When ReLuO₂N₂ in Cmcm is calculated with DFT-PBE, the calculated Eg^dir is 1.92 eV. We ran DFT (r2SCAN) on Ba4CoTi3O11 in P4/mmm and found that its calculated Eg^dir is 1.29 eV. When α-calcium pentafluoroaluminate is calculated with hybrid DFT (HSE06), the calculated Eg^dir is 9.63 eV. We ran hybrid DFT (HSE06) on ZnCdNCl in Pnma and found that its calculated Eg^dir is 2.87 eV. We ran hybrid DFT (HSE06) on Sm₄Ba₃O₉ in R3 (remark: 4f levels left out) and found that its calculated Eg^dir is 4.66 eV. When Tl₂Sb₄O₉ in P3 is calculated with hybrid DFT (HSE06), the calculated Eg^dir is 3.28 eV. In the lab, Lu2CaSe4 (rhombohedral) shows a density of 6.1 g/cm³ (X-ray). We ran HSE06+D3 on Lu₂CaSe₄ in R3̄m and found that its calculated Eg^dir is 2.95 eV and its density is 6.57 g/cm3. When Sr₂KNF₂ in P3̄m1 is calculated with hybrid DFT (HSE06), the calculated Eg^dir is 2.54 eV. We ran hybrid DFT (HSE06) on SnCuDy₃Se₇ in P6₃ (remark: 4f levels left out) and found that its calculated Eg^dir is 1.91 eV. When HfYO₂N in Cm is calculated with hybrid DFT (HSE06), the calculated Eg^dir is 4.46 eV. We ran hybrid DFT (HSE06) on ScCd₃CsS₅ in R3m and found that its calculated Eg^dir is 2.67 eV. Measurements on Zn2NBr (Pna21) find a band gap of 3.28 eV. We ran hybrid DFT (HSE06) on Zn2NBr in Pna21 and found that its calculated Eg^dir is 3.38 eV. When CdCaS₂ in R3̄m is calculated with hybrid DFT (HSE06), the calculated Eg^dir is 3.56 eV, the density is 4.14 g/cm3 and the formation energy with respect to competing phases is 84 meV/atom. In experiments on Y2O3 (Ia-3), the band gap is 5.6 eV (approximate value). We ran hybrid DFT (HSE06) on hexagonal yttria in P3̄m1 and found that its calculated Eg^dir is 6.10 eV. We ran hybrid DFT (HSE06) on beta-rubidium silanide and found that its calculated Eg^dir is 3.08 eV. When NaGaGeO4 in I-4 is calculated with hybrid DFT (HSE06), the calculated Eg^dir is 5.33 eV. When Sr2NbMoO6 in P21/c is calculated with hybrid DFT (HSE06), the calculated Eg^dir is 1.66 eV and the density is 5.92 g/cm3. When UO2(SO3) in P21/m is calculated with r2SCAN+rVV10, the calculated Eg^dir is 2.05 eV. We ran r2SCAN+U+rVV10 on ordered K₀.₅Na₀.₅MnO₂ in C2/m and found that its calculated Eg^dir is 2.30 eV. When AgNaCl₄ in I4/mcm is calculated with HSEsol, the calculated Eg^dir is 1.73 eV, the density is 3.15 g/cm3 and the formation energy with respect to competing phases is 56 meV/atom. We ran DFT-PBE on Cs4CdNi3F12 in R-3m and found that its calculated Eg^dir is 1.50 eV. We ran hybrid DFT (HSE06) on WYN₃ in R3c and found that its calculated Eg^dir is 2.60 eV and its calculated SOC-corrected band gap is 2.34 eV. We ran hybrid DFT (HSE06) on AcMgI5 in P2/m and found that its calculated Eg^dir is 2.78 eV. We ran hybrid DFT (HSE06) on SbOI in P4/nmm and found that its calculated Eg^dir is 2.28 eV. We ran hybrid DFT (HSE06) on ZnMn₂Sb₂ in P4₂/nmc and found that its calculated Eg^dir is 1.31 eV. We ran hybrid DFT (HSE06) on sodium tetrachlorozincate in I4̄2m and found that its calculated Eg^dir is 6.01 eV. We ran r2SCAN+D4 on PtXeF₆ in P1̄ and found that its calculated Eg^dir is 1.57 eV. We ran hybrid DFT (HSE06) on ordered Sn₀.₅Ge₀.₅I₂ in Pmm2 and found that its calculated Eg^dir is 1.43 eV and its calculated SOC-corrected band gap is 0.98 eV. When V₂Li₄O₇ in C2/m is calculated with DFT-PBE, the calculated Eg^dir is 3.45 eV. We ran hybrid DFT (HSE06) on MoNbAgO₆ in P1̄ and found that its calculated Eg^dir is 2.56 eV. We ran hybrid DFT (HSE06) on CaSbS₂I in C2/m and found that its calculated Eg^dir is 1.98 eV. When RbTh2(PO4)3 in R-3c is calculated with DFT (r2SCAN), the calculated Eg^dir is 5.65 eV.